{"compound": "ThBeGa₂B", "space_group": "I4mm", "system": "element: B", "method": "PET-MAD, harmonic, on a structure that the potential relaxed and DFT didn't", "ratio of the lowest phonon gap's upper edge to its lower (1 if there is no gap) by a learned potential": 1.29, "zero-point energy by a learned potential [meV per atom]": 44.7, "vibrational entropy at 298 K by a learned potential [J/(mol K)]": 138.0, "mean frequency of B's vibrations by a learned potential [cm⁻¹]": 324, "mean force constant of B by a learned potential [N/m]": 71, "root-mean-square displacement of B along one axis at 0 K by a learned potential [Å]": 0.0717}
{"compound": "Li₄Fe₂Zr₂O₉", "space_group": "Cmmm", "method": "a learned potential, harmonic, on a structure that the potential relaxed and DFT didn't", "ratio of the lowest phonon gap's upper edge to its lower (1 if there is no gap) by a learned potential": 1, "zero-point energy by a learned potential [meV per atom]": 69.4, "vibrational entropy at 298 K by a learned potential [J/(mol K)]": 282}
{"compound": "MgZn2N2", "space_group": "P-3m1", "system": "temperature: 300", "method": "self-consistent phonons (a learned potential corrected by r2SCAN, on DFT's structure as the potential relaxed it when warm)", "vibrational entropy at 300 K by SCPH in a potential corrected to r2SCAN [J/(mol K)]": 112.5, "temperature from which it is stable by SCPH in a potential corrected to r2SCAN [K]": 0.0}
{"compound": "LuCuAs2", "space_group": "P4/nmm", "method": "PBEsol, quasi-harmonic to first order, at constant pressure, with the electrons' part, if any", "heat capacity at constant pressure at 300 K by PBEsol [J/(mol K)]": 98.8}
{"compound": "TaH", "space_group": "Cccm", "system": "element: H", "method": "a learned potential, harmonic, on a structure that the potential relaxed and DFT didn't", "ratio of the lowest phonon gap's upper edge to its lower (1 if there is no gap) by a learned potential": 5.29, "zero-point energy by a learned potential [meV per atom]": 140.8, "vibrational entropy at 298 K by a learned potential [J/(mol K)]": 37.6, "mean frequency of H's vibrations by a learned potential [cm⁻¹]": 1376, "root-mean-square displacement of H along one axis at 298 K by a learned potential [Å]": 0.122}
{"compound": "LiNbB₄", "space_group": "P6/mmm", "method": "PBEsol, quasi-harmonic to first order, at constant pressure", "heat capacity at constant pressure at 300 K by PBEsol [J/(mol K)]": 95.4}
{"compound": "CaZrN2", "space_group": "R-3m", "method": "PBEsol, quasi-harmonic to first order, at constant pressure, with the electrons' part, if any", "heat capacity at constant pressure at 300 K by PBEsol [J/(mol K)]": 80.8}
{"compound": "WTeO6", "space_group": "P21/c", "system": "element: Te", "method": "a learned potential, harmonic, at constant volume, on a structure that the potential relaxed and DFT didn't", "harmonic heat capacity at 298 K by a learned potential [J/(mol K)]": 142.4}
{"compound": "cubic VFeSb", "method": "GGA-PBEsol", "mean linear thermal expansion coefficient at 300 K [10⁻⁶/K]": 7.357, "mean Grüneisen parameter at 300 K": 1.647, "heat capacity at constant pressure at 300 K [J/(mol K)]": 68.31, "entropy at 298.15 K [J/(mol K)]": 80.61}
{"compound": "NaLi3H4", "space_group": "Pm-3m", "method": "PET-OMAD-S (machine-learned potential)", "remark": "doubtful", "mean linear thermal expansion coefficient at 300 K [10⁻⁶/K]": -6.583, "mean Grüneisen parameter at 300 K": -0.242, "heat capacity at constant pressure at 300 K [J/(mol K)]": 134.24, "entropy at 298.15 K [J/(mol K)]": 122.72}
{"compound": "PbThSe", "space_group": "P4/nmm", "method": "PET-MAD, harmonic, on a structure that the potential relaxed and DFT didn't", "ratio of the lowest phonon gap's upper edge to its lower (1 if there is no gap) by a learned potential": 1, "zero-point energy by a learned potential [meV per atom]": 18.0, "vibrational entropy at 298 K by a learned potential [J/(mol K)]": 139.5}
{"compound": "RaHBr", "space_group": "P4/nmm", "method": "PBEsol, harmonic", "ratio of the lowest phonon gap's upper edge to its lower (1 if there is no gap) by PBEsol": 5.92, "zero-point energy by PBEsol [meV per atom]": 56.1, "vibrational entropy at 298 K by PBEsol [J/(mol K)]": 107.4}
{"compound": "Zr2SnSb3", "space_group": "P-4m2", "method": "PBEsol, quasi-harmonic to first order, at constant pressure", "heat capacity at constant pressure at 300 K by PBEsol [J/(mol K)]": 148.2}
{"compound": "ZrCo₂Si₂", "space_group": "I4/mmm", "method": "PET-MAD, harmonic (on a structure that the potential relaxed and DFT didn't)", "ratio of the lowest phonon gap's upper edge to its lower (1 if there is no gap) by a learned potential": 1.23, "zero-point energy by a learned potential [meV per atom]": 51.7, "vibrational entropy at 298 K by a learned potential [J/(mol K)]": 112.0, "harmonic heat capacity at 298 K by a learned potential [J/(mol K)]": 105.5}
{"compound": "fluorite-type CuAl₂", "system": "element: Al", "method": "r2SCAN, harmonic", "ratio of the lowest phonon gap's upper edge to its lower (1 if there is no gap) by r2SCAN": 1, "zero-point energy by r2SCAN [meV per atom]": 43.2, "vibrational entropy at 298 K by r2SCAN [J/(mol K)]": 74.7, "mean frequency of Al's vibrations by r2SCAN [cm⁻¹]": 256, "mean force constant of Al by r2SCAN [N/m]": 110, "root-mean-square displacement of Al along one axis at 0 K by r2SCAN [Å]": 0.0519}
{"compound": "Na₂BeN₄", "space_group": "Aea2", "method": "a learned potential, harmonic, on a structure that the potential relaxed and DFT didn't", "ratio of the lowest phonon gap's upper edge to its lower (1 if there is no gap) by a learned potential": 1.01, "zero-point energy by a learned potential [meV per atom]": 90.6, "vibrational entropy at 298 K by a learned potential [J/(mol K)]": 142.1}
{"compound": "Zr₂CuSb₃", "space_group": "P4̄m2", "method": "PBEsol, quasi-harmonic to first order, at constant pressure, with the electrons' part, if any", "heat capacity at constant pressure at 300 K by PBEsol [J/(mol K)]": 148.8}
{"compound": "rock salt TiN", "space_group": "Fm3̄m", "method": "PET-OMAD-S (machine-learned potential)", "mean linear thermal expansion coefficient at 300 K [10⁻⁶/K]": 5.671, "mean Grüneisen parameter at 300 K": 1.474, "heat capacity at constant pressure at 300 K [J/(mol K)]": 36.76, "entropy at 298.15 K [J/(mol K)]": 30.28, "experiment": "linear thermal expansion coefficient = 9.6 10⁻⁶/K (293 to 2973 K), heat capacity = 8.86 cal/(mol K) (298.15 K, low-temperature calorimetry), standard entropy = 30.24 J/(mol K) (osbornite, 298 K)"}
{"compound": "AgAl3", "space_group": "R-3m", "method": "PET-OMAD-S (machine-learned potential)", "lowest optical phonon at the zone centre (negative if imaginary) [cm⁻¹]": 86.12, "mean linear thermal expansion coefficient at 300 K [10⁻⁶/K]": 20.92, "mean Grüneisen parameter at 300 K": 2.324, "heat capacity at constant pressure at 300 K [J/(mol K)]": 96.76, "entropy at 298.15 K [J/(mol K)]": 122.12}
{"compound": "BaMg₂Bi₂", "space_group": "P3̄m1", "method": "GGA-PBEsol", "entropy at 298.15 K [J/(mol K)]": 215.65}
{"compound": "L21 HfCu₂Al", "method": "PET-OMAD-S (machine-learned potential)", "lowest optical phonon at the zone centre (negative if imaginary) [cm⁻¹]": 132.2, "mean linear thermal expansion coefficient at 300 K [10⁻⁶/K]": 12.48, "mean Grüneisen parameter at 300 K": 1.848, "heat capacity at constant pressure at 300 K [J/(mol K)]": 96.08, "entropy at 298.15 K [J/(mol K)]": 140.24}
{"compound": "InI", "space_group": "Cmcm", "system": "at 2 GPa", "method": "PET-OMAD-S (machine-learned potential)", "lowest optical phonon at the zone centre (negative if imaginary) [cm⁻¹]": 33.42, "mean linear thermal expansion coefficient at 300 K [10⁻⁶/K]": 28.55, "mean Grüneisen parameter at 300 K": 2.020, "heat capacity at constant pressure at 300 K [J/(mol K)]": 51.98, "entropy at 298.15 K [J/(mol K)]": 109.92, "experiment": "InI (Cmcm) at ambient pressure: linear thermal expansion coefficient = 17 10⁻⁶/K (along a, 295 K, room-temperature value quoted from Sidorov et al.), heat capacity = 52.7 J/(mol K) (single crystal, 300 K), standard entropy = 130 J/(mol K) (298 K)"}
{"compound": "MnPO3F", "space_group": "P63mc", "method": "a learned potential, harmonic, on a structure that the potential relaxed and DFT didn't", "ratio of the lowest phonon gap's upper edge to its lower (1 if there is no gap) by a learned potential": 1.27, "zero-point energy by a learned potential [meV per atom]": 86.2, "vibrational entropy at 298 K by a learned potential [J/(mol K)]": 108.0}
{"compound": "Zr2RuSi2", "space_group": "P4/mbm", "method": "PBEsol, harmonic", "ratio of the lowest phonon gap's upper edge to its lower (1 if there is no gap) by PBEsol": 1.36, "zero-point energy by PBEsol [meV per atom]": 44.3, "vibrational entropy at 298 K by PBEsol [J/(mol K)]": 132.0}
{"compound": "rock-salt ScSb", "space_group": "Fm-3m", "method": "PET-OMAD-S (machine-learned potential)", "heat capacity at constant pressure at 300 K [J/(mol K)]": 48.52, "entropy at 298.15 K [J/(mol K)]": 70.32}
{"compound": "WNiP₂", "space_group": "P6₃/mmc", "system": "element: Ni", "method": "r2SCAN, harmonic", "ratio of the lowest phonon gap's upper edge to its lower (1 if there is no gap) by r2SCAN": 1.43, "zero-point energy by r2SCAN [meV per atom]": 48.1, "vibrational entropy at 298 K by r2SCAN [J/(mol K)]": 96.8, "mean frequency of Ni's vibrations by r2SCAN [cm⁻¹]": 187, "mean force constant of Ni by r2SCAN [N/m]": 132, "root-mean-square displacement of Ni along one axis at 0 K by r2SCAN [Å]": 0.0411}
{"compound": "HfH₂Br₂", "space_group": "P4̄m2", "system": "element: H", "method": "a learned potential, harmonic, on a structure that the potential relaxed and DFT didn't", "ratio of the lowest phonon gap's upper edge to its lower (1 if there is no gap) by a learned potential": 1.85, "zero-point energy by a learned potential [meV per atom]": 96.8, "vibrational entropy at 298 K by a learned potential [J/(mol K)]": 129.5, "mean frequency of H's vibrations by a learned potential [cm⁻¹]": 1110}
{"compound": "NbRhGe", "space_group": "Pnma", "system": "element: Ge", "method": "PBEsol, harmonic, at constant volume", "harmonic heat capacity at 298 K by PBEsol [J/(mol K)]": 69.3}
{"compound": "SrNi₂P₄", "space_group": "I4/mmm", "system": "element: Sr", "method": "PBEsol, harmonic", "ratio of the lowest phonon gap's upper edge to its lower (1 if there is no gap) by PBEsol": 1.1, "zero-point energy by PBEsol [meV per atom]": 46.6, "vibrational entropy at 298 K by PBEsol [J/(mol K)]": 184.1, "harmonic heat capacity at 298 K by PBEsol [J/(mol K)]": 151.2, "mean frequency of Sr's vibrations by PBEsol [cm⁻¹]": 94, "root-mean-square displacement of Sr along one axis at 298 K by PBEsol [Å]": 0.122}
{"compound": "RbYS2", "space_group": "R-3m", "method": "PET-OMAD-S (machine-learned potential)", "entropy at 298.15 K [J/(mol K)]": 139.44}
{"compound": "NaSb", "space_group": "P21/c", "system": "element: Na", "method": "a learned potential, harmonic, at constant volume, on a structure that the potential relaxed and DFT didn't", "harmonic heat capacity at 298 K by a learned potential [J/(mol K)]": 48.4}
{"compound": "rock salt SrSe", "space_group": "Fm3̄m", "method": "PET-OMAD-S (machine-learned potential)", "mean linear thermal expansion coefficient at 300 K [10⁻⁶/K]": 18.03, "mean Grüneisen parameter at 300 K": 1.669, "heat capacity at constant pressure at 300 K [J/(mol K)]": 49.86, "entropy at 298.15 K [J/(mol K)]": 82.30}